Simulation summary

DFT-r2SCAN predicts that hexagonal Ba3Ta6Si4O26 (P-62m) has a ΔH_f of -3.23 eV per atom. When In2Ge2O7 (C2/m) is measured, the volume is 12.73 Å³/atom (300 K, diffraction). revPBE+D3(BJ) gives cubic indium germanate a volume per atom of 10.8 Å³ per atom. DFT-r2SCAN predicts that MoMnAs2 (P63/mmc) has a net spin moment of 0.00 μB/atom. In experiments on HfN (Fm-3m), the plasma energy is 7.3 eV (film, 295 K, Drude-Lorentz fit to published optical spectra). DFT-PBEsol predicts that B1 hafnium mononitride (uniaxial [110] strain of +1.6%) has a DOS near E_F (about ±0.2 eV) of 0.302 states/eV per atom, a mean magnitude of the group velocity on the Fermi surface of 10.89 10⁵ m/s, an intraband plasma frequency ω_p (isotropic average) of 9.229 eV, a bulk resistivity × MFP, directional mean of 6.525 10⁻¹⁶ Ω m², an energy relative to the unstrained structure of 3.309 meV atom⁻¹ and a stress along the uniaxial loading direction (positive for tension) of 5.720 GPa. linear response in PBEsol predicts that tetragonal RbAgF3 (I4/mcm) has an electron-phonon coupling constant λ of 0.44. DFT-r2SCAN predicts that LiPd2Sn (Fm-3m) has a theoretical density of 9.00 g/cm³, an energy relative to competing phases of -61 meV atom⁻¹ and a DOS at E_F of 0.38 per eV per atom. In the lab, LiCoO2 (α-NaFeO2 type, R-3m) shows a density of 5.1 g/cm³ (theoretical (X-ray) density). DFT-r2SCAN predicts that LT-LCO has a theoretical density of 5.14 g/cm³, an energy relative to competing phases of -52 meV atom⁻¹ and a cohesive energy (E_coh) of 4.75 eV per atom. DFT-r2SCAN gives Mn3BiSb2 (Cmcm) a theoretical density of 7.57 g/cm³, an energy relative to competing phases of 1 meV atom⁻¹, a cohesive energy (E_coh) of 3.01 eV per atom and a DOS at E_F of 0.41 per eV per atom.